| formula | symmetry | lab value | functional | result |
|---|---|---|---|---|
| β-Si3N4 | P63/m | formation enthalpy -828 kJ/mol, or -1.226 eV/atom (powder, 298.15 K, fluorine combustion calorimetry); Si3N4 (α, P31c): cohesive energy 3993.2 kJ/mol, or 5.9124 eV per atom | the RPA on formation and cohesion (on r²SCAN's orbitals) | RPA atomization energy per atom 5.84 eV/atom; formation energy in the random phase approximation -1.20 eV/atom |
| Nb4AlC2 | Cmcm | - | the RPA on formation and cohesion (on r²SCAN's orbitals) | RPA atomization energy per atom 7.01 eV/atom; formation energy in the random phase approximation -0.55 eV/atom |
| trigonal Ir3Si2 | No. 164 | - | the RPA on formation and cohesion (on r²SCAN's orbitals) | RPA atomization energy per atom 6.71 eV/atom; formation energy in the random phase approximation -0.58 eV/atom |
| tetragonal NiRhSn4 | No. 97 | - | the RPA on formation and cohesion (on r²SCAN's orbitals) | RPA atomization energy per atom 4.18 eV/atom |
| rock-salt TiC | Fm-3m | cohesive energy 7.33 eV per atom (NaCl type) | the RPA on formation and cohesion (on r²SCAN's orbitals) | RPA atomization energy per atom 6.75 eV/atom |